With DFT-HSE06, we obtain for the (010) surface of Ag2HgSiS3Se (Cm) (11.8 Å film) a surface energy of 0.27 J/m². With DFT-r2SCAN, we obtain for Sc6NiBi2 (P-62m) a field gradient Vzz (Ni) of 4.76 ×10²¹ V/m², a field gradient's asymmetry (Ni) of 0.00, a quadrupole coupling size (Ni) of 18.7 MHz, a highest NQR line (Ni) of 9.33 MHz, a field gradient Vzz (Bi) of -2.98 ×10²¹ V/m² and a field gradient's asymmetry (Bi) of 0.00. Calculations on barium incorporated on the francium sublattice (Ba_Fr) in Fr3Lu(PO4)2 (P-3m1) (2d site at (1/3, 2/3, 0.23), at the chemical potential limit minimizing the defect formation energy) with r2SCAN with HSE06 band edges (remark: further charges may be stable) yield a formation energy with Fermi level at valence band top (charge +1) of -3.12 eV and a formation energy with Fermi level at valence band top (charge -1) of 8.72 eV. With DFT-r2SCAN, we obtain for LaThIrPt5Ga (Cm) an energy of formation of -0.99 eV per atom. With r2SCAN + spin-orbit coupling, we obtain for KSbO(OH)4 (P-1) a valence spin splitting of 0.00 meV, a valence spin splitting coefficient α of 0.00 eV Å, a conduction spin splitting of 0.00 meV and a conduction spin splitting coefficient α of 0.00 eV Å. Calculations on Cs2CaH2F2 (I4/mmm) with an estimate of Ce³⁺'s light (PBEsol ΔSCF and a learned potential's force constants) yield an estimated Stokes shift of Ce³⁺ of 0.27 eV and an estimated width of each of Ce³⁺'s two emission bands at 300 K of 260 meV. Calculations on BaAuSb2 (Cmcm) with r2SCAN+rVV10 yield an absorption of a small sphere in water (400 to 700 nm) of 16 μm²/μm³ and an absorption of a small sphere in water (700 to 1350 nm) of 8.0 μm²/μm³. Calculations on V4Ge2CN (P-3m1) with DFT-r2SCAN yield a log moment slope with log volume of 11.8 and a hydrostatic bulk modulus of 146 GPa.